First-principles data

Crystal, Symmetry, System, Method, Result, experiment
Hf2ZrSi, Cmcm, -, r2SCAN, single-crystal elastic constant C44 60.7 GPa; single-crystal elastic constant C55 95.2 GPa; single-crystal elastic constant C66 66.2 GPa, -
Sc2Ni2Ag, P4/mbm, -, r2SCAN, "ε″ (interband, 3 eV) 13; ε″ (interband, 5 eV) 7.2", -
Cu12Ga3Ge, P4/mmm, -, r2SCAN, single-crystal elastic constant C11 181 GPa; single-crystal elastic constant C12 129 GPa; single-crystal elastic constant C13 132 GPa; single-crystal elastic constant C33 178 GPa; single-crystal elastic constant C44 77.4 GPa; single-crystal elastic constant C66 77.7 GPa, -
Y2TiSnO7, Imma, -, r2SCAN, ε_misfit on Si(001) (best simple lattice match) 6.3 %, -
Ga5AlN2P4, P3m1, "+1.6% biaxial strain in the (11-20) plane, other dimensions held", PET-OMat-S+D3(BJ) (machine-learned potential), lowest optical phonon frequency at Γ (imaginary shown as negative) 49.59 cm^-1, -
KMnGa3, Pm-3m, -, PBEsol+DMFT at 600 K with a fixed double counting, "spectral weight on magnetic ions normalised to the total at the poorer edge of the DMFT energy gap, assigned 0 if there is no gap or a broad band sets it 0.00 %", -
LaTi2Ir3, P4/mmm, -, vdW-DF3-opt2, heat of formation -0.79 eV atom⁻¹, -
Ti4CrZn3, P4/mmm, -, r2SCAN, Cr-site V_zz 3.59 ×10²¹ V/m²; EFG asymmetry parameter η at the Cr site 0.00; absolute value of the nuclear quadrupole coupling constant of chromium 13.0 MHz; highest Cr NQR frequency 6.51 MHz, -
alpha-Zn3P2, -, -, r2SCAN, cell volume per atom 18.3 Å^3/atom, volume = 18.59 Å³/atom (diffraction)
Ca2Cu2Sn, C2/c, "(010) surface, 11.2 Å film", r²SCAN+rVV10, WF 3.31 eV, -
Rb2AgBiCl6, I4/m, "(100) surface plane, 14.6 Å film", r²SCAN+D3(BJ)-ATM, surface ionization potential (IP) 6.06 eV, -
Y2PtSi2, C2/m, -, r2SCAN, heat of formation -1.12 eV atom⁻¹, -
HfTi2N2, R-3m, -, r2SCAN, shear modulus of elasticity 141 GPa; Young's modulus (Y) 349 GPa, -
Mg3PtAu2, P4/mmm, -, PET-MAD-S 1.6 (machine-learned potential), lowest optical phonon frequency at Γ (imaginary shown as negative) 55.97 cm^-1, -
Sc4Pd2AuGa, R-3m, -, r2SCAN, density of states at the Fermi energy including spin-orbit interaction 0.60 per eV per atom, -
HfZrTiTeO5, P1, -, rVV10, heat of formation -2.83 eV atom⁻¹, -